DFT results

- NaPSe2 (R3m): DFT-PBEsol (remark: doubtful; without LO-TO splitting) highest zone-center phonon frequency 326 cm⁻¹
- Ti2HfS6 (P-31m), -0.5% biaxial strain in the (0001) plane: PET-MAD-S 1.6+D3(BJ) (machine-learned potential) (remark: without LO-TO splitting) highest zone-center phonon frequency 378 cm⁻¹
- AlGaIn2P3Sb (Cm): DFT (LDA) (remark: without LO-TO splitting) highest zone-center phonon frequency 390 cm⁻¹
- Mo3ThRb2O12 (C2/c): DFT-r2SCAN (remark: without LO-TO splitting) highest zone-center phonon frequency 972 cm⁻¹
- CoNi4Ru2Al4 (P3m1): PET-OMat-S (machine-learned potential) (remark: without LO-TO splitting) highest zone-center phonon frequency 347 cm⁻¹
- Y4O(NO3)(OH)9 (P21): DFT-r2SCAN (remark: without LO-TO splitting) highest zone-center phonon frequency 3834 cm⁻¹
- ZnMnAgAsTe4 (I-4): PET-OMat-S (machine-learned potential) (remark: without LO-TO splitting) highest zone-center phonon frequency 182 cm⁻¹
- Ti3La2O9 (P2_1/m): r2SCANh (remark: without LO-TO splitting) highest zone-center phonon frequency 815 cm⁻¹
- La2NiZn (Amm2), at 3 GPa: DFT-HSE06 (remark: without LO-TO splitting) highest zone-center phonon frequency 189 cm⁻¹
- Ga2In3P3Sb2 (R3m), +2% uniaxial strain along [1-100]: DFT-PBEsol (remark: without LO-TO splitting) highest zone-center phonon frequency 340 cm⁻¹
- Sr2NiZrO6 (Fm-3m): r2SCAN+U (remark: has imaginary modes; without LO-TO splitting) highest zone-center phonon frequency 806 cm⁻¹
- W2V2O11 (P-1): r2SCAN+U (remark: without LO-TO splitting) highest zone-center phonon frequency 1076 cm⁻¹
- VB3 (R-3m): DFT-PBEsol (remark: without LO-TO splitting) highest zone-center phonon frequency 941 cm⁻¹
- ZnAgBa4 (P4/mmm): DFT-PBEsol (remark: without LO-TO splitting) highest zone-center phonon frequency 108 cm⁻¹
- Ga2MgPdLa (F222): DFT-HSE06 (remark: without LO-TO splitting) highest zone-center phonon frequency 267 cm⁻¹
- chalcopyrite magnesium silicon nitride: DFT-PBEsol (remark: without LO-TO splitting) highest zone-center phonon frequency 866 cm⁻¹ [measured: MgSiN2 (wurtzite-derived orthorhombic, Pna21): highest zone-centre phonon 1026 cm⁻¹ (powder, Raman)]
- lead sesquioxide (Cmcm): r2SCAN+rVV10 (remark: without LO-TO splitting) highest zone-center phonon frequency 551 cm⁻¹
- TlPd2Se3 (P-3m1): DFT-r2SCAN (remark: without LO-TO splitting) highest zone-center phonon frequency 236 cm⁻¹
- In2Ti2O7 (C2/m), -3% biaxial strain in the (001) plane, other dimensions held: CAM-B3LYP+SOC (remark: without LO-TO splitting) highest zone-center phonon frequency 968 cm⁻¹
- VSc3O4Cl4 (Fmm2): rVV10 (remark: without LO-TO splitting) highest zone-center phonon frequency 641 cm⁻¹
- Al4NiCo5Nb2 (I4/mmm): PET-OMat-S (machine-learned potential) (remark: without LO-TO splitting) highest zone-center phonon frequency 382 cm⁻¹
- Ga2Ru2YC (P4/mmm), on the lattice of YFe2Ga2C: PET-OMat-S (machine-learned potential) (remark: without LO-TO splitting) highest zone-center phonon frequency 742 cm⁻¹
- Ni2MnGd2 (Immm): MACE-MPA-0 (machine-learned potential) (remark: doubtful: it relaxed to a cell whose proportions differ from the given one's by over 8%; without LO-TO splitting) highest zone-center phonon frequency 199 cm⁻¹
- NiAs-type TiSe (P63/mmc): DFT-HSE06 (remark: without LO-TO splitting) highest zone-center phonon frequency 279 cm⁻¹